| Crystal | Symmetry | Case | Functional | Remark | Highest optical phonon frequency at Γ [cm⁻¹] | measured |
|---|---|---|---|---|---|---|
| α-Rb<sub>2</sub>C<sub>2</sub>O<sub>4</sub> | - | - | r2SCAN | without LO-TO splitting | 1607 | - |
| Ga3 P2 Se1 | Immm | - | PBEsol | without LO-TO splitting | 255 | - |
| Ga1 Nb1 O4 | I-4 | +2% uniaxial strain along [110], other dimensions held | r2SCAN | without LO-TO splitting | 1001 | - |
| O6 P2 Pd1 | Pmna | +3% uniaxial strain along [100] | r2SCAN | without LO-TO splitting | 1188 | - |
| cubic Na<sub>3</sub>Sb | - | +1% uniaxial strain along [001], other dimensions held | PBEsol | without LO-TO splitting | 164 | - |
| Ba1 Ni1 Sn3 | I4mm | +2% biaxial strain in the (001) plane, other dimensions held | HSE06 | without LO-TO splitting | 173 | - |
| As2 In7 Sb5 | R3m | - | PBEsol | without LO-TO splitting | 203 | - |
| Ba2 Fe1 O9 V2 | P2<sub>1</sub>/m | - | r2SCAN+U | has imaginary modes; without LO-TO splitting | 928 | - |
| RbLiCl2 | P4/nmm | - | r2SCAN | without LO-TO splitting | 398 | - |
| O8 P2 Sr1 Ta1 | C2/m | +2% biaxial strain in the (001) plane, other dimensions held | PET-OMAD-S (machine-learned potential) | without LO-TO splitting | 1154 | - |
| MoNi3 | I4/mmm | on the lattice of MoPt3 | EAM (force field) | without LO-TO splitting | 154 | - |
| chalcostibite CuSbS<sub>2</sub> | - | - | OFR2 | without LO-TO splitting | 340 | CuSbS2 (orthorhombic chalcostibite, Pnma): highest zone-centre phonon 332 cm⁻¹ (film, Raman spectroscopy) |